DFT results

compound & space group & case & theory & bulk resistivity at room temperature [μΩ-cm] & experiment \\
\hline
Ta2WMo & Fm-3m & - & r²SCAN & 6 & - \\
B2 cobalt aluminide & Pm$\bar{3}$m & biaxially strained by -0.8% in the (001) plane & GGA-PBEsol & 4 & unstrained CoAl (Pm-3m): resistivity = 16.6 μΩ cm \\
Au & Fm-3m & - & r²SCAN & 3 & resistivity = 2.4 μΩ cm (300 K) \\
La$_{2}$NF & R$\bar{3}$m & - & GGA-PBEsol & 21 & - \\
PdAg2 & I4/mmm & - & GGA-PBEsol & 2 & - \\
alpha-nickel monosulfide & P6$_{3}$/mmc & pressurized to 5 GPa & GGA-PBEsol & 37 & - \\
1T-palladium ditelluride & - & biaxially strained by -0.8% in the (0001) plane & GGA-PBEsol & 18 & unstrained PdTe2 (P-3m1): resistivity = 23 μΩ cm (single crystal, 295 K, electrical transport) \\
alpha-tantalum hemicarbide & - & +2% strain applied along the [0001] axis & r²SCAN & 16 & unstrained Ta2C (P-3m1): resistivity = 49 μΩ cm (293 K) \\
Co$_{3}$Ge$_{2}$Si & P$\bar{6}$2m & - & GGA-PBEsol & 6 & - \\
CuAl2-type In$_{2}$Ag & - & biaxially strained by -1% in the (001) plane & GGA-PBEsol & 10 & - \\
rock-salt scandium antimonide & - & pressurized to 6 GPa & GGA-PBEsol & 13 & - \\
ZrVC2 & R-3m & - & r²SCAN & 60 & - \\
Ru3Pt & P-6m2 & - & GGA-PBEsol & 10 & - \\
B20 AlPt & P2$_{1}$3 & pressurized to 3 GPa & GGA-PBEsol & 24 & AlPt (cubic chiral B20 (FeSi type), P213) at ambient pressure: resistivity = 51 μΩ cm (single crystal, 300 K, electrical transport) \\
HfSb & P2$_{1}$3 & - & r²SCAN & 22 & - \\
Au3Pd & Pm-3m & on the lattice of Au3Cu & GGA-PBEsol & 2 & - \\
Ta$_{3}$W & P4/mmm & - & GGA-PBEsol & 10 & - \\
RhRbP & P4/nmm & - & r²SCAN & 24 & - \\
IrMg$_{2}$H$_{2}$ & I4/mmm & - & r²SCAN & 26 & - \\
B2 AgMg & - & pressurized to 15 GPa & GGA-PBEsol & 3 & AgMg (Pm-3m) at ambient pressure: resistivity = 4.873 μΩ cm \\